DFT results

KBaLaF6 (P-6) was studied in DFT-r2SCAN, where its mean atomic volume equals 16.3 A^3/atom.
ZrSi$_{5}$Ge$_{6}$ (C222) was studied in DFT-r2SCAN, where its mean atomic volume equals 22.7 A^3/atom.
Within DFT-r2SCAN, BaAgGa2 (R-3m) is found to have a mean atomic volume of 26.1 A^3/atom.
Within r2SCAN+U, PuCaKCl$_{6}$ (P$\bar{3}$1c) is found to have a mean atomic volume of 32.6 A^3/atom.
Within DFT-r2SCAN, Al$_{3}$NiY$_{10}$ (P6$_{3}$/mmc) is found to have a mean atomic volume of 27.5 A^3/atom.
C$_{8}$H$_{11}$N$_{3}$O$_{4}$ (P2$_{1}$) was studied in r2SCAN+rVV10, where its mean atomic volume equals 8.4 A^3/atom.
Ni$_{2}$KS$_{2}$ (I4/mmm) (spin-restricted) was studied in DFT-r2SCAN, where its mean atomic volume equals 17.8 A^3/atom. In the lab, Ni2KS2 (I4/mmm) shows a volume of 18.44 Å³/atom (diffraction).
SnTa (F$\bar{4}$3m) was studied in WC, where its mean atomic volume equals 30.3 A^3/atom.
Within r2SCAN+rVV10, C$_{10}$H$_{8}$N$_{2}$O$_{3}$S (P$\bar{1}$) is found to have a mean atomic volume of 9.4 A^3/atom. In the lab, it shows a volume of 9.97 Å³/atom (293 K, diffraction).
Nb$_{2}$CaO$_{6}$ (C2/m) was studied in DFT-r2SCAN (remark: doubtful: the cells may differ in a second way, such as a distortion that only some of them made, so their differences needn't come from the stated change), where its mean atomic volume equals 13.8 A^3/atom. When Nb2CaO6 (Pbcn) is measured, the volume is 12.41 Å³/atom (diffraction).
Within PET-OMAD-S (machine-learned potential), Ga$_{2}$B$_{4}$N$_{3}$P$_{3}$ (C222) is found to have a mean atomic volume of 10.4 A^3/atom.
Within HSEsol, Zn$_{2}$MgSr (Amm2) is found to have a mean atomic volume of 24.5 A^3/atom.
Mn$_{2}$Ca$_{2}$O$_{7}$ (P$\bar{1}$) was studied in r2SCAN+U, where its mean atomic volume equals 12.7 A^3/atom.
Within DFT-PBEsol, K$_{2}$GeBr$_{4}$ (C2/m) (-0.5% (001) biaxial strain) is found to have a mean atomic volume of 30.8 A^3/atom.
Al$_{3}$SiCN$_{3}$ (P3m1) was studied in DFT-r2SCAN, where its mean atomic volume equals 10.4 A^3/atom.
Ag6ZnIn (R-3) was studied in DFT-r2SCAN, where its mean atomic volume equals 18.1 A^3/atom.